First-principles data

We ran vdW-DF2 on scheelite-type SrMoO4 (space group I41/a) and found that its longitudinal speed of sound is 5.03 km/s, its transverse speed of sound is 2.75 km/s and its Debye temperature is 364 K. In experiments on it, the longitudinal speed of sound is 5.079 km/s (Hill average from single-crystal elastic constants, ultrasonic pulse), the transverse speed of sound is 2.83 km/s (298 K, Hill average from single-crystal elastic constants, ultrasonic pulse) and the Debye temperature is 373 K (calorimetric, relaxation calorimetry).